Simulation summary

We ran r2SCAN with HSE06 band edges on Ba$_{\mathrm{K}}$ in Ag4 K2 S3 (space group C2/m) (Wyckoff 4i, x = 0.17, y = 0, z = 0.34, growth conditions giving the defect its lowest formation energy) and found that its formation energy with Fermi level at valence band top (charge +1) is 0.17 eV and its formation energy with Fermi level at valence band top (charge 0) is 1.02 eV. When Cr2 Se3 (space group C2/m) is calculated with r²SCAN, the shear modulus is 42.1 GPa, the Young's modulus is 106 GPa, the Poisson ratio is 0.26, the density is 5.66 g/cm³, the hydrostatic bulk modulus is 71.7 GPa and the universal anisotropy index is 0.17. As measured, it has a density of 5.84 g/cm³ (M (monoclinic, I2/m), X-ray density). When I4/mcm Ir3Si(101) on P63mc CdBr2(0001) [4H polytype] is calculated with r2SCAN+rVV10 (remark: this method failed a lab check: work of separation), the work of separation is 0.40 J/m². We ran GGA-PBEsol on Ba1 Ni1 O3 (space group P6$_{3}$mc) (uniaxial strain ε = -1.5% along [11-20]) and found that its volume is 12.8 Å³ per atom. In experiments on unstrained Ba1 Ni1 O3 (P63mc), the volume is 13.20 Å³/atom (diffraction). We ran r²SCAN on Ni3Pt2Ga (space group Cmmm) (on the lattice of Ni3Cu2Ga) and found that its mean distance to the nearest neighbour is 2.439 Å and its mean distance from the Pt site to its 12 nearest neighbours is 2.526 Å. We ran r²SCAN on CrNiRu (space group P21/m) and found that its mean Bader charge (Cr) is 0.74 e, its mean Bader charge (Ni) is -0.27 e and its mean Bader charge (Ru) is -0.48 e. We ran r2SCAN+U on La2 Mo1 O5 (space group P4/m) and found that its bulk modulus is 130 GPa. We ran r2SCAN+rVV10 shifted to the HSE06 gap on Nb2 P1 Rb1 Se10 (space group Pc) and found that its refractive index at long wavelengths is 2.70, its electronic permittivity is 7.28, its refractive index at 589 nm is 2.97, its birefringence at long wavelengths is 0.248, its birefringence at 589 nm is 0.349 and its onset of direct absorption at 1 per μm is 1.82 eV. We ran r²SCAN on Ag2 Fe1 Ge1 S4 (space group I-4) and found that its bulk modulus is 65 GPa. When Al1 B1 Be1 O6 Zr1 (space group P-1) is calculated with r²SCAN, the bulk modulus is 228 GPa. When Ca1 Ga2 Rh2 (space group I4/mmm) is calculated with r²SCAN (remark: metallic, and in good metals electrons carry most of the heat), the bulk over shear modulus is 2.40, the longitudinal sound speed is 4.70 km/s, the transverse sound speed is 2.43 km/s, the mean sound speed is 2.72 km/s, the Debye temperature is 309 K and the minimum lattice thermal conductivity is 0.77 W/(m K). We ran r²SCAN on Cu1 Pd4 Pt4 (space group I4/mmm) and found that its field gradient Vzz (Pd) is -3.40 ×10²¹ V/m², its field gradient's asymmetry (Pd) is 0.70, its quadrupole coupling size (Pd) is 54.3 MHz, its highest NQR line (Pd) is 15.1 MHz, its field gradient Vzz (Cu) is -0.75 ×10²¹ V/m² and its field gradient's asymmetry (Cu) is 0.00. When Rb3SnBiSb2 (space group Cm) is calculated with r2SCAN+rVV10, the field gradient Vzz (Sn) is -15.8 ×10²¹ V/m², the field gradient's asymmetry (Sn) is 0.34, the field gradient Vzz (Bi) is -55.8 ×10²¹ V/m², the field gradient's asymmetry (Bi) is 0.35, the quadrupole coupling size (Bi) is 569 MHz and the highest NQR line (Bi) is 93.9 MHz. When Mg2InWO6 (space group P1) is calculated with r2SCAN+U, the mean Bader basin volume (Mg) is 4.7 Å³, the mean Bader basin volume (In) is 11.8 Å³, the mean Bader basin volume (W) is 9.9 Å³ and the mean Bader basin volume (O) is 13.4 Å³. When La2 Ni1 Pd1 Sb2 (space group P-6m2) is calculated with r²SCAN, the permittivity at 633 nm (ε1) is 3.1 and the permittivity at 633 nm (ε2) is 17. When C$_{\mathrm{As}}$ in CaAl2Si2-type BaMg$_{2}$As$_{2}$ is calculated with r2SCAN+rVV10 with HSE06 band edges, the zero phonon line (electron capture at charge 0) is 1.11 eV, the relaxation energy (electron capture at charge 0) is 0.37 eV, the mean phonon energy (electron capture at charge 0) is 29 meV, the lower bound on the Huang Rhys factor (electron capture at charge 0) is 12.8, the classical barrier to nonradiative capture (electron capture at charge 0) is 0.38 eV and the emission peak if radiative (electron capture at charge 0) is 0.75 eV.